DFT results

AgPbBrCl2 in Pm by GGA-PBEsol (remark: doubtful) => c-axis lattice parameter 7.155 Å, mean NN distance 2.677 Å, average distance between each Br atom and its closest neighbour 2.822 Å
tetragonal CHN by HSE06+D3 => c-axis lattice parameter 4.251 Å, D_calc 1.079 g/cm³, mean NN distance 1.105 Å; vs measured: c = 4.34 Å (tetragonal, 193 K)
rhombohedral KNbO₃ in No. 160, +2% biaxial strain in the (11-20) plane by r²SCAN => c-axis lattice parameter 7.125 Å, D_calc 4.466 g/cm³, mean NN distance 2.057 Å, distance from oxygen to the closest atom in its first coordination shell 1.867 Å, maximum distance from O to its first-shell neighbors 2.247 Å, perpendicular strain ε_⊥ along the (11-20) normal -1.122 %; vs measured: unstrained KNbO3 (distorted perovskite, Amm2): density 4.62 g/cm³
CeCoGe3 in I4mm, -0.5% uniaxial strain along [100] by r²SCAN => c-axis lattice parameter 9.706 Å, D_calc 7.791 g/cm³, mean NN distance 2.449 Å, distance from cerium to the closest atom in its first coordination shell 3.083 Å, maximum distance from Ce to its first-shell neighbors 3.461 Å, average transverse strain 0.135 %; vs measured: unstrained CeCoGe3 (I4mm): a = 4.319, c = 9.83 Å (diffraction)
Ag₂Ca₃Ga in No. 123, -1% biaxial strain in the (100) plane by r²SCAN => c-axis lattice parameter 11.25 Å, D_calc 4.594 g/cm³, mean NN distance 3.164 Å, distance from silver to the closest atom in its first coordination shell 3.168 Å, maximum distance from Ag to its first-shell neighbors 3.178 Å, perpendicular strain ε_⊥ along the (100) normal 0.694 %
Hg₂STe₆Zn₅ in No. 160 by GGA-PBEsol (remark: doubtful) => c-axis lattice parameter 74.33 Å
Cd3Hg2Se5 in R3m, -0.5% biaxial strain in the (10-10) plane by r²SCAN => c-axis lattice parameter 52.92 Å, D_calc 6.489 g/cm³, mean NN distance 2.657 Å, distance from mercury to the closest atom in its first coordination shell 2.669 Å, maximum distance from Hg to its first-shell neighbors 2.672 Å, perpendicular strain ε_⊥ along the (10-10) normal 0.556 %